Computed values

- La8CoAu2 in C2/m: r2SCAN calculated band gap with spin-orbit coupling 0.00 eV
- HfZrRhZn in P4mm: r2SCAN calculated band gap with spin-orbit coupling 0.00 eV
- NaCl-type stannous selenide: r2SCAN+rVV10 calculated band gap with spin-orbit coupling 0.20 eV; vs experimental value: SnSe (orthorhombic Pnma layered): band gap = 0.83 eV (295 K, near-infrared absorption spectroscopy)
- Y3CuTe2 in C2/m: r2SCAN+rVV10 calculated band gap with spin-orbit coupling 0.00 eV
- Tl₃CmCl₆ in P2₁/c: r2SCAN+rVV10 calculated band gap with spin-orbit coupling 3.27 eV
- VWFe in P4/nmm: r2SCAN calculated band gap with spin-orbit coupling 0.00 eV
- Au₆In₃Al in P2₁/m: r2SCAN calculated band gap with spin-orbit coupling 0.00 eV
- TaAl3 in Pmmn: r2SCAN calculated band gap with spin-orbit coupling 0.00 eV; vs experimental value: TaAl3 (I4/mmm): band gap = 0 eV (metallic, no gap)
- Ta₄Cr₃Mn in P4/mmm: r2SCAN calculated band gap with spin-orbit coupling 0.00 eV
- AlNb₀.₆₅Ta₀.₃₅O₄ in C2/m, random-alloy phase: HSE06 calculated band gap with spin-orbit coupling 5.22 eV, calculated least direct gap 5.50 eV, calculated gap bowing 0.59 eV
- HfAsTe in Immm: HSE06 calculated band gap with spin-orbit coupling 0.00 eV
- Au10ZnIn6 in C2/m: r2SCAN calculated band gap with spin-orbit coupling 0.00 eV
- Ba₈PdBi₅ in I-4: r2SCAN+rVV10 calculated band gap with spin-orbit coupling 0.00 eV
- NiRh₂Pt in I-4m2: r2SCAN calculated band gap with spin-orbit coupling 0.00 eV
- BaPd₂SnS₄ in I-42m: HSE06 calculated band gap with spin-orbit coupling 0.00 eV
- Nb₄AuC₂O in P-6m2: r2SCAN calculated band gap with spin-orbit coupling 0.00 eV
- In2SnSiP4 in Fmm2: r2SCAN calculated band gap with spin-orbit coupling 0.00 eV
- Ni3Pt4In in Pmma: r2SCAN calculated band gap with spin-orbit coupling 0.00 eV
- Cu₂CdSiSe₂S₂ in Pmn2₁, random-alloy phase: HSE06 calculated band gap with spin-orbit coupling 1.91 eV, calculated gap bowing 0.14 eV
- Ag₅SbSe₅ in C2/m: HSE06 calculated band gap with spin-orbit coupling 0.00 eV
- Ni₄Cu₃Sn in Pmma: r2SCAN calculated band gap with spin-orbit coupling 0.00 eV
- TlCuPuSeS2 in P21/m: r2SCAN+rVV10 calculated band gap with spin-orbit coupling 0.00 eV
- HgH₄Se in P-1: r2SCAN+rVV10 calculated band gap with spin-orbit coupling 0.00 eV
- ZnAl0.5Ga1.5O4 in Fd-3m, random alloy: HSE06 calculated band gap with spin-orbit coupling 4.73 eV